PBEsol gives rhombohedral CdIn<sub>2</sub>SiO<sub>6</sub> (No. 148) a lowest optical phonon at the zone centre (negative if imaginary) of 97.19 cm⁻¹, a mean electronic relative permittivity of 4.803, a mean linear thermal expansion coefficient at 300 K of 4.580 10⁻⁶/K, a mean Grüneisen parameter at 300 K of 0.772, a heat capacity at constant pressure at 300 K of 190.4 J/(mol K) and an entropy at 298.15 K of 196.6 J/(mol K).
PET-OMAD-S (machine-learned potential) gives tetragonal Cu<sub>2</sub>InBSe<sub>4</sub> (No. 82) a lowest optical phonon at the zone centre (negative if imaginary) of 58.93 cm⁻¹, a mean linear thermal expansion coefficient at 300 K of 8.248 10⁻⁶/K, a mean Grüneisen parameter at 300 K of 0.978, a heat capacity at constant pressure at 300 K of 182.88 J/(mol K) and an entropy at 298.15 K of 270.24 J/(mol K).
r2SCAN predicts that orthorhombic ZrTiN<sub>2</sub> (No. 59) has a lowest optical phonon at the zone centre (negative if imaginary) of 154.4 cm⁻¹, a mean linear thermal expansion coefficient at 300 K of 6.871 10⁻⁶/K, a mean Grüneisen parameter at 300 K of 1.857, a heat capacity at constant pressure at 300 K of 79.00 J/(mol K) and an entropy at 298.15 K of 71.76 J/(mol K).
r2SCAN predicts that tetragonal CaYSe<sub>2</sub> (No. 123) has a lowest optical phonon at the zone centre (negative if imaginary) of 87.95 cm⁻¹, a mean linear thermal expansion coefficient at 300 K of 13.11 10⁻⁶/K, a thermal expansion coefficient across the c axis at 300 K of 13.07 10⁻⁶/K, a thermal expansion coefficient along the c axis at 300 K of 13.19 10⁻⁶/K, a mean Grüneisen parameter at 300 K of 1.666 and a heat capacity at constant pressure at 300 K of 97.88 J/(mol K).
r2SCAN predicts that hexagonal HfTe (No. 187) has a lowest optical phonon at the zone centre (negative if imaginary) of 175.8 cm⁻¹, a mean linear thermal expansion coefficient at 300 K of 8.309 10⁻⁶/K, a mean Grüneisen parameter at 300 K of 1.550, a heat capacity at constant pressure at 300 K of 48.82 J/(mol K) and an entropy at 298.15 K of 76.18 J/(mol K).
PBEsol gives Cu3NbS2Te2 (Cmm2) a lowest optical phonon at the zone centre (negative if imaginary) of 67.98 cm⁻¹, a mean linear thermal expansion coefficient at 300 K of 11.63 10⁻⁶/K, a mean Grüneisen parameter at 300 K of 0.846, a heat capacity at constant pressure at 300 K of 186.80 J/(mol K) and an entropy at 298.15 K of 272.16 J/(mol K).
PET-OMAD-S (machine-learned potential) gives cubic AgS<sub>2</sub> (No. 205) a lowest optical phonon at the zone centre (negative if imaginary) of 52.32 cm⁻¹, a mean linear thermal expansion coefficient at 300 K of 14.66 10⁻⁶/K, a mean Grüneisen parameter at 300 K of 1.475, a heat capacity at constant pressure at 300 K of 70.32 J/(mol K) and an entropy at 298.15 K of 107.94 J/(mol K).
PET-OMAD-S (machine-learned potential) gives MgCdO2 (I-42d) a lowest optical phonon at the zone centre (negative if imaginary) of 94.63 cm⁻¹, a mean linear thermal expansion coefficient at 300 K of 2.408 10⁻⁶/K, a mean Grüneisen parameter at 300 K of 0.333, a heat capacity at constant pressure at 300 K of 79.80 J/(mol K) and an entropy at 298.15 K of 90.20 J/(mol K).
r2SCAN gives rhombohedral InBiS<sub>2</sub> (No. 160) a lowest optical phonon at the zone centre (negative if imaginary) of 45.59 cm⁻¹, a mean linear thermal expansion coefficient at 300 K of 6.744 10⁻⁶/K, a mean Grüneisen parameter at 300 K of 0.300, a heat capacity at constant pressure at 300 K of 96.44 J/(mol K) and an entropy at 298.15 K of 176.08 J/(mol K).
r2SCAN gives hexagonal Sc<sub>2</sub>MoB<sub>6</sub> (No. 191) a lowest optical phonon at the zone centre (negative if imaginary) of 254.1 cm⁻¹, a mean linear thermal expansion coefficient at 300 K of 5.468 10⁻⁶/K, a mean Grüneisen parameter at 300 K of 1.392, a heat capacity at constant pressure at 300 K of 139.95 J/(mol K) and an entropy at 298.15 K of 98.10 J/(mol K).
PET-OMAD-S (machine-learned potential) predicts that tetragonal TaNbN (No. 129) has a lowest optical phonon at the zone centre (negative if imaginary) of 97.60 cm⁻¹, a mean linear thermal expansion coefficient at 300 K of 6.662 10⁻⁶/K, a mean Grüneisen parameter at 300 K of 1.720, a heat capacity at constant pressure at 300 K of 62.94 J/(mol K) and an entropy at 298.15 K of 74.76 J/(mol K).
In the lab, Nb0.75Sb0.25 (alloy, Pm-3n) at ambient pressure shows a heat capacity of 24.45 J/(mol K) (300 K, heat-pulse calorimetry). PBEsol gives cubic Nb<sub>3</sub>Sb (No. 223) (at 8 GPa) a lowest optical phonon at the zone centre (negative if imaginary) of 122.5 cm⁻¹, a mean linear thermal expansion coefficient at 300 K of 5.687 10⁻⁶/K, a mean Grüneisen parameter at 300 K of 1.664, a heat capacity at constant pressure at 300 K of 95.40 J/(mol K) and an entropy at 298.15 K of 120.08 J/(mol K).